{"compound": "SrRh6SiBi3", "space_group": "P-6m2", "method": "DFT-r2SCAN", "ΔE_hull [meV/atom]": 34, "cohesive energy (E_coh) [eV atom⁻¹]": 4.60, "D(EF) [per eV per atom]": 0.34, "bare linear specific-heat coefficient γb [mJ/(mol K²)]": 8.9, "ρ [g/cm^3]": 11.09, "ΔHf (incl. SOC) [eV atom⁻¹]": -0.388}
{"compound": "monoclinic Ca2Pt2AlSn3", "space_group": "Cm", "method": "DFT-r2SCAN", "ΔE_hull [meV/atom]": 42, "cohesive energy (E_coh) [eV atom⁻¹]": 4.44, "D(EF) [per eV per atom]": 0.28, "bare linear specific-heat coefficient γb [mJ/(mol K²)]": 5.20, "ρ [g/cm^3]": 8.07, "ΔHf (incl. SOC) [eV atom⁻¹]": -0.812}
{"compound": "tetragonal Ag2CdSiTe4", "space_group": "I-42m", "method": "r²SCAN+rVV10", "vib. entropy (50 K) [J/(mol K)]": 82.4, "vib. entropy (100 K) [J/(mol K)]": 170.4, "vib. entropy (200 K) [J/(mol K)]": 286.4, "vib. entropy (298 K) [J/(mol K)]": 361.6, "vib. entropy (600 K) [J/(mol K)]": 497.6, "vib. entropy (1000 K) [J/(mol K)]": 599.2}
{"compound": "trigonal BaMgO2", "space_group": "P3121", "method": "DFT-r2SCAN", "heat capacity at constant volume (50 K) [J/(mol K)]": 18.4, "heat capacity at constant volume (100 K) [J/(mol K)]": 40.4, "heat capacity at constant volume (200 K) [J/(mol K)]": 68.4, "heat capacity at constant volume (298 K) [J/(mol K)]": 82.0, "heat capacity at constant volume (600 K) [J/(mol K)]": 94.4, "heat capacity at constant volume (1000 K) [J/(mol K)]": 97.6}
{"compound": "tetragonal aluminum nitride (AlN)", "space_group": "P42/mnm", "method": "DFT-r2SCAN", "minimum optical phonon frequency ω_min at the Γ point (imaginary modes negative) [cm-1]": 129.8, "linear CTE α_avg (300 K) [×10⁻⁶ K⁻¹]": 2.807, "Gruneisen gamma at 300 K": 0.729, "constant-pressure heat capacity at 300 K [J/(mol K)]": 29.90, "third-law entropy at 298.15 K [J/(mol K)]": 19.978, "experiment": "AlN (P63mc): standard entropy 4.816 cal/(mol K) (298 K); AlN (hexagonal, P63mc): linear thermal expansion coefficient 4.2 10⁻⁶/K; AlN (wurtzite, P63mc): heat capacity 30.6 J/(mol K) (300 K)"}
{"compound": "tetragonal Mn3Ni12Sb", "space_group": "P4/mmm", "method": "DFT-r2SCAN", "ΔE_hull [meV/atom]": 12, "cohesive energy (E_coh) [eV atom⁻¹]": 4.43, "D(EF) [per eV per atom]": 0.51, "bare linear specific-heat coefficient γb [mJ/(mol K²)]": 19.0, "ρ [g/cm^3]": 8.91, "ΔHf (incl. SOC) [eV atom⁻¹]": -0.171}
{"compound": "Y3NS2", "space_group": "P-3m1", "method": "DFT-r2SCAN", "ΔE_hull [meV/atom]": 37, "cohesive energy (E_coh) [eV atom⁻¹]": 5.97, "D(EF) [per eV per atom]": 0.34, "bare linear specific-heat coefficient γb [mJ/(mol K²)]": 4.80, "ρ [g/cm^3]": 5.08}
{"compound": "tetragonal TlCrBrCl2", "space_group": "P4/mmm", "method": "r²SCAN+U+rVV10", "ΔE_hull [meV/atom]": 23, "D(EF) [per eV per atom]": 0.16, "bare linear specific-heat coefficient γb [mJ/(mol K²)]": 1.90, "ρ [g/cm^3]": 5.35, "ΔHf (incl. SOC) [eV atom⁻¹]": -1.129}
{"compound": "monoclinic Au6ZnGe2", "space_group": "C2/m", "method": "DFT-r2SCAN", "ΔE_hull [meV/atom]": 101, "cohesive energy (E_coh) [eV atom⁻¹]": 3.27, "D(EF) [per eV per atom]": 0.33, "bare linear specific-heat coefficient γb [mJ/(mol K²)]": 7.02, "ρ [g/cm^3]": 14.16, "ΔHf (incl. SOC) [eV atom⁻¹]": 0.032}
{"compound": "cubic Sc4GeAs3", "space_group": "Pm-3m", "method": "DFT-r2SCAN", "ΔE_hull [meV/atom]": 72, "cohesive energy (E_coh) [eV atom⁻¹]": 4.92, "D(EF) [per eV per atom]": 0.26, "bare linear specific-heat coefficient γb [mJ/(mol K²)]": 4.88, "ρ [g/cm^3]": 4.80}
{"compound": "monoclinic Mg2Ge3O8", "space_group": "C2/m", "method": "r²SCAN, harmonic, at constant volume", "CV(298 K) from r2SCAN harmonic phonons [J/(mol K)]": 228}
{"compound": "tetragonal Zr2AuZn2", "space_group": "P4/mbm", "method": "DFT-r2SCAN", "ΔE_hull [meV/atom]": 20, "cohesive energy (E_coh) [eV atom⁻¹]": 3.99, "D(EF) [per eV per atom]": 0.56, "bare linear specific-heat coefficient γb [mJ/(mol K²)]": 6.55, "ρ [g/cm^3]": 9.40, "ΔHf (incl. SOC) [eV atom⁻¹]": -0.462}
{"compound": "full-Heusler Ni2TiSn", "method": "DFT-r2SCAN", "ΔE_hull [meV/atom]": 55, "cohesive energy (E_coh) [eV atom⁻¹]": 4.74, "D(EF) [per eV per atom]": 0.58, "bare linear specific-heat coefficient γb [mJ/(mol K²)]": 5.48, "ρ [g/cm^3]": 8.45, "ΔHf (incl. SOC) [eV atom⁻¹]": -0.427, "experiment": "Sommerfeld coefficient 6.88 mJ/(mol K²) (Heusler), density 8.35 g/cm³ (AlCu2Mn type, powder, X-ray density), formation enthalpy -187 kJ/mol (298 K, direct reaction calorimetry)"}
{"compound": "monoclinic Eu2F5", "space_group": "C2/c", "method": "DFT-r2SCAN", "ΔE_hull [meV/atom]": 23, "cohesive energy (E_coh) [eV atom⁻¹]": 5.44, "D(EF) [per eV per atom]": 1.51, "bare linear specific-heat coefficient γb [mJ/(mol K²)]": 24.99, "ρ [g/cm^3]": 6.54}
{"compound": "tetragonal SrMg2PtGa", "space_group": "I4mm", "method": "DFT-r2SCAN", "ΔE_hull [meV/atom]": 54, "cohesive energy (E_coh) [eV atom⁻¹]": 3.36, "D(EF) [per eV per atom]": 0.50, "bare linear specific-heat coefficient γb [mJ/(mol K²)]": 5.90, "ρ [g/cm^3]": 5.80, "ΔHf (incl. SOC) [eV atom⁻¹]": -0.598}
{"compound": "hexagonal MgAg6Al", "space_group": "P-6m2", "method": "DFT-r2SCAN", "ΔE_hull [meV/atom]": 21, "cohesive energy (E_coh) [eV atom⁻¹]": 2.89, "D(EF) [per eV per atom]": 0.30, "bare linear specific-heat coefficient γb [mJ/(mol K²)]": 5.68, "ρ [g/cm^3]": 8.54}
{"compound": "rhombohedral YSc2Ir9", "space_group": "R-3m", "method": "DFT-r2SCAN", "ΔE_hull [meV/atom]": 74, "cohesive energy (E_coh) [eV atom⁻¹]": 6.95, "D(EF) [per eV per atom]": 1.06, "bare linear specific-heat coefficient γb [mJ/(mol K²)]": 30.0, "ρ [g/cm^3]": 15.66, "ΔHf (incl. SOC) [eV atom⁻¹]": -0.613}
{"compound": "orthorhombic bismuth oxyiodate (BiO(IO3))", "space_group": "Pca21", "method": "r²SCAN+rVV10", "heat capacity at constant volume (50 K) [J/(mol K)]": 31.8, "heat capacity at constant volume (100 K) [J/(mol K)]": 63.6, "heat capacity at constant volume (200 K) [J/(mol K)]": 102.0, "heat capacity at constant volume (298 K) [J/(mol K)]": 121.2, "heat capacity at constant volume (600 K) [J/(mol K)]": 140.4, "heat capacity at constant volume (1000 K) [J/(mol K)]": 146.4}
{"compound": "B2 MnRh", "method": "DFT-r2SCAN", "heat capacity at constant volume (50 K) [J/(mol K)]": 12.2, "heat capacity at constant volume (100 K) [J/(mol K)]": 30.4, "heat capacity at constant volume (200 K) [J/(mol K)]": 43.4, "heat capacity at constant volume (298 K) [J/(mol K)]": 46.8, "heat capacity at constant volume (600 K) [J/(mol K)]": 49.0, "heat capacity at constant volume (1000 K) [J/(mol K)]": 49.6}
{"compound": "HfTiF6", "space_group": "R-3m", "method": "r²SCAN+U", "vib. entropy (50 K) [J/(mol K)]": 27.2, "vib. entropy (100 K) [J/(mol K)]": 76.8, "vib. entropy (200 K) [J/(mol K)]": 161.6, "vib. entropy (298 K) [J/(mol K)]": 225.6, "vib. entropy (600 K) [J/(mol K)]": 352.8, "vib. entropy (1000 K) [J/(mol K)]": 452.0}
{"compound": "Y2IrB6", "space_group": "Pbam", "method": "DFT-r2SCAN", "ΔE_hull [meV/atom]": 38, "cohesive energy (E_coh) [eV atom⁻¹]": 6.52, "D(EF) [per eV per atom]": 0.26, "bare linear specific-heat coefficient γb [mJ/(mol K²)]": 5.49, "ρ [g/cm^3]": 7.47, "ΔHf (incl. SOC) [eV atom⁻¹]": -0.687}
{"compound": "triclinic Ba3Al4O9", "space_group": "P-1", "method": "DFT-r2SCAN", "heat capacity at constant volume (50 K) [J/(mol K)]": 62, "heat capacity at constant volume (100 K) [J/(mol K)]": 133, "heat capacity at constant volume (200 K) [J/(mol K)]": 230, "heat capacity at constant volume (298 K) [J/(mol K)]": 291, "heat capacity at constant volume (600 K) [J/(mol K)]": 363, "heat capacity at constant volume (1000 K) [J/(mol K)]": 386}
{"compound": "triclinic MgCr7(SO4)12", "space_group": "P1", "method": "r²SCAN+U", "ΔE_hull [meV/atom]": 8, "D(EF) [per eV per atom]": 0.22, "bare linear specific-heat coefficient γb [mJ/(mol K²)]": 34.7, "ρ [g/cm^3]": 3.02}
{"compound": "orthorhombic BaYPd2Al4", "space_group": "Amm2", "method": "DFT-r2SCAN", "ΔE_hull [meV/atom]": 104, "cohesive energy (E_coh) [eV atom⁻¹]": 4.23, "D(EF) [per eV per atom]": 0.56, "bare linear specific-heat coefficient γb [mJ/(mol K²)]": 10.56, "ρ [g/cm^3]": 5.20}
{"compound": "orthorhombic ZnBeS2", "space_group": "Pmn21", "method": "DFT-r2SCAN", "heat capacity at constant volume (50 K) [J/(mol K)]": 13.6, "heat capacity at constant volume (100 K) [J/(mol K)]": 36.0, "heat capacity at constant volume (200 K) [J/(mol K)]": 67.6, "heat capacity at constant volume (298 K) [J/(mol K)]": 82.0, "heat capacity at constant volume (600 K) [J/(mol K)]": 94.4, "heat capacity at constant volume (1000 K) [J/(mol K)]": 98.0}
{"compound": "YHf4Ir5", "space_group": "P4/mmm", "method": "DFT-r2SCAN", "ΔE_hull [meV/atom]": 51, "cohesive energy (E_coh) [eV atom⁻¹]": 7.48, "D(EF) [per eV per atom]": 0.61, "bare linear specific-heat coefficient γb [mJ/(mol K²)]": 14.3, "ρ [g/cm^3]": 16.19, "ΔHf (incl. SOC) [eV atom⁻¹]": -0.959}
{"compound": "NiCuZn", "space_group": "C2/c", "method": "DFT-r2SCAN", "ΔE_hull [meV/atom]": 54, "cohesive energy (E_coh) [eV atom⁻¹]": 3.45, "D(EF) [per eV per atom]": 0.39, "bare linear specific-heat coefficient γb [mJ/(mol K²)]": 2.76, "ρ [g/cm^3]": 8.96}
{"compound": "tetragonal Nb4CrSi3", "space_group": "I4/mcm", "method": "PBEsol+DMFT at 600 K with a fixed double counting", "magnetic-ion share of the DMFT DOS at the gap edge where that share is smaller (0 if gapless or if a wide band sets the gap) [%]": 0.00, "electronic heat capacity coefficient by DMFT [mJ/(mol K²)]": 17.36}
{"compound": "rhombohedral Ba3CaIrO6", "space_group": "R-3c", "method": "DFT-r2SCAN", "heat capacity at constant volume (50 K) [J/(mol K)]": 54, "heat capacity at constant volume (100 K) [J/(mol K)]": 120, "heat capacity at constant volume (200 K) [J/(mol K)]": 200, "heat capacity at constant volume (298 K) [J/(mol K)]": 234, "heat capacity at constant volume (600 K) [J/(mol K)]": 263, "heat capacity at constant volume (1000 K) [J/(mol K)]": 271}
{"compound": "tetragonal Ni5Te4", "space_group": "I4/m", "method": "DFT-r2SCAN", "ΔE_hull [meV/atom]": 57, "cohesive energy (E_coh) [eV atom⁻¹]": 3.71, "D(EF) [per eV per atom]": 0.71, "bare linear specific-heat coefficient γb [mJ/(mol K²)]": 15.12, "ρ [g/cm^3]": 8.15, "ΔHf (incl. SOC) [eV atom⁻¹]": -0.112}
{"compound": "orthorhombic ScVSb", "space_group": "Pnma", "method": "PBEsol+DMFT", "γel [mJ/(mol K²)]": 6.438}
{"compound": "orthorhombic Fe3PtB2", "space_group": "Fmm2", "system": "fixed Fe3NiB2 cell", "method": "PBEsol+DMFT", "γel [mJ/(mol K²)]": 70.38}